Simulation summary

compound & symmetry & theory & result & experimental value \\
\hline
orthorhombic Au3CuLa2 & No. 44 & DFT (r2SCAN) & shear elastic modulus 18 GPa; elastic modulus 51 GPa & - \\
rhombohedral CoCr3Ta2 & No. 166 & DFT (r2SCAN) & shear elastic modulus 85.7 GPa; elastic modulus 229 GPa; Poisson's ratio σ 0.34; volumetric mass density 11.8 g/cm^3; bulk modulus 235 GPa; A_U 0.38 & - \\
cubic InTi3O & No. 221 & DFT (r2SCAN) & shear elastic modulus 83 GPa; elastic modulus 207 GPa & - \\
hexagonal Ir6WTa & No. 187 & DFT (r2SCAN) & shear elastic modulus 210 GPa; elastic modulus 528 GPa; Poisson's ratio σ 0.26; volumetric mass density 21.6 g/cm^3; bulk modulus 366 GPa; A_U 0.07 & - \\
hexagonal CuNiBaSi & No. 187 & DFT (r2SCAN) & shear elastic modulus 29.7 GPa; elastic modulus 78.3 GPa; Poisson's ratio σ 0.32; volumetric mass density 5.84 g/cm^3; bulk modulus 71.0 GPa; A_U 3.2 & - \\
BaSrYSbO6 & F-43m & DFT (r2SCAN) & shear elastic modulus 69.5 GPa; elastic modulus 179 GPa; Poisson's ratio σ 0.29; volumetric mass density 6.02 g/cm^3; bulk modulus 142 GPa; A_U 0.71 & - \\
tetragonal Zn4Ti5Zr & No. 123 & DFT (r2SCAN) & shear elastic modulus 58.4 GPa; elastic modulus 151 GPa; Poisson's ratio σ 0.29; volumetric mass density 6.04 g/cm^3; bulk modulus 119 GPa; A_U 2.3 & - \\
Ca2Pt3Ge & R-3m & DFT (r2SCAN) & shear elastic modulus 50.2 GPa; elastic modulus 133 GPa; Poisson's ratio σ 0.33; volumetric mass density 11.1 g/cm^3; bulk modulus 129 GPa; A_U 0.97 & - \\
tetragonal Pt3Mg4H5 & No. 107 & DFT (r2SCAN) & shear elastic modulus 48 GPa; elastic modulus 124 GPa & - \\
hexagonal Pt5La & No. 191 & DFT (r2SCAN) & shear elastic modulus 76.5 GPa; elastic modulus 203 GPa; Poisson's ratio σ 0.33; volumetric mass density 16.5 g/cm^3; bulk modulus 194 GPa; A_U 0.11 & - \\
orthorhombic LaPS & No. 62 & DFT (r2SCAN) & shear elastic modulus 44 GPa; elastic modulus 109 GPa & - \\
Tb10Mn13C18 & I-43m & DFT (r2SCAN) & shear elastic modulus 98.2 GPa; elastic modulus 240 GPa; Poisson's ratio σ 0.22; volumetric mass density 7.91 g/cm^3; bulk modulus 144 GPa; A_U 0.17 & - \\
Pt2PdSn & P4/mmm & DFT (r2SCAN) & shear elastic modulus 71.6 GPa; elastic modulus 192 GPa; Poisson's ratio σ 0.34; volumetric mass density 15.8 g/cm^3; bulk modulus 204 GPa; A_U 0.16 & - \\
orthorhombic NiCo2 & No. 62 & DFT (r2SCAN) & shear elastic modulus 97.8 GPa; elastic modulus 255 GPa; Poisson's ratio σ 0.30; volumetric mass density 9.15 g/cm^3; bulk modulus 218 GPa; A_U 1.9 & - \\
TaMoPd4 & Pmmm & DFT (r2SCAN) & shear elastic modulus 95.2 GPa; elastic modulus 251 GPa; Poisson's ratio σ 0.32; volumetric mass density 12.8 g/cm^3; bulk modulus 233 GPa; A_U 0.89 & - \\
SrGe & Cmcm & DFT (r2SCAN) & shear elastic modulus 32.1 GPa; elastic modulus 76.7 GPa; Poisson's ratio σ 0.20; volumetric mass density 4.61 g/cm^3; bulk modulus 41.6 GPa; A_U 0.16 & - \\
rhombohedral W2BaCs2O8 & No. 166 & DFT (r2SCAN) & shear elastic modulus 13 GPa; elastic modulus 34 GPa & - \\
orthorhombic Bi3RhMn & No. 65 & r2SCAN+rVV10 & shear elastic modulus 12.5 GPa; elastic modulus 34.4 GPa; Poisson's ratio σ 0.38; volumetric mass density 10.4 g/cm^3; bulk modulus 41.0 GPa; A_U 3.0 & - \\
tetragonal InPt7P2 & No. 139 & DFT (r2SCAN) & shear elastic modulus 54.9 GPa; elastic modulus 152 GPa; Poisson's ratio σ 0.38; volumetric mass density 16.3 g/cm^3; bulk modulus 220 GPa; A_U 0.75 & - \\
Ba2SrTe3 & Immm & DFT (r2SCAN) & shear elastic modulus 19 GPa; elastic modulus 48 GPa & - \\
Sr2ScRhO5 & Cmc21 & DFT (r2SCAN) & shear elastic modulus 42.8 GPa; elastic modulus 112 GPa; Poisson's ratio σ 0.31; volumetric mass density 5.55 g/cm^3; bulk modulus 85.0 GPa; A_U 2.1 & - \\
hexagonal SnRuMg2 & No. 194 & DFT (r2SCAN) & shear elastic modulus 38 GPa; elastic modulus 101 GPa & - \\
triclinic C15H11NO4 & No. 2 & r2SCAN+rVV10 & shear elastic modulus 6.2 GPa; elastic modulus 16.4 GPa; Poisson's ratio σ 0.32; volumetric mass density 1.58 g/cm^3; bulk modulus 14.0 GPa; A_U 1.8 & - \\
tetragonal Ni2TaB2 & No. 139 & DFT (r2SCAN) & shear elastic modulus 184 GPa; elastic modulus 458 GPa; Poisson's ratio σ 0.24; volumetric mass density 11.1 g/cm^3; bulk modulus 298 GPa; A_U 0.18 & - \\
tetragonal AuAgBaGe2 & No. 119 & DFT (r2SCAN) & shear elastic modulus 34.7 GPa; elastic modulus 89.2 GPa; Poisson's ratio σ 0.28; volumetric mass density 8.54 g/cm^3; bulk modulus 68.9 GPa; A_U 0.33 & - \\
(ClO2)RuF6 & P2/c & r2SCAN+rVV10 & shear elastic modulus 10.3 GPa; elastic modulus 26.2 GPa; Poisson's ratio σ 0.27; volumetric mass density 3.45 g/cm^3; bulk modulus 18.2 GPa; A_U 1.3 & - \\
tetragonal BaNi2As2 & I4/mmm & r2SCAN+rVV10 & shear elastic modulus 30 GPa; elastic modulus 80 GPa & - \\
orthorhombic YAsSe & No. 62 & DFT (r2SCAN) & shear elastic modulus 52.1 GPa; elastic modulus 128 GPa; Poisson's ratio σ 0.23; volumetric mass density 5.98 g/cm^3; bulk modulus 78.6 GPa; A_U 0.37 & - \\
monoclinic chromium(III) vanadate & No. 12 & r2SCAN+U & shear elastic modulus 74.2 GPa; elastic modulus 193 GPa; Poisson's ratio σ 0.30; volumetric mass density 4.08 g/cm^3; bulk modulus 157 GPa; A_U 0.50 & CrVO4 (orthorhombic CrVO4-type (phase III), Cmcm): bulk modulus 63 GPa (300 K, high-pressure powder XRD) \\
orthorhombic Re2MgN4 & No. 60 & DFT (r2SCAN) & shear elastic modulus 107 GPa; elastic modulus 273 GPa & - \\
monoclinic Ta2Ti4C5 & No. 12 & DFT (r2SCAN) & shear elastic modulus 171 GPa; elastic modulus 411 GPa & - \\
triclinic CoCu4Li3Na3F21 & No. 1 & r2SCAN+U & shear elastic modulus 29 GPa; elastic modulus 74 GPa & - \\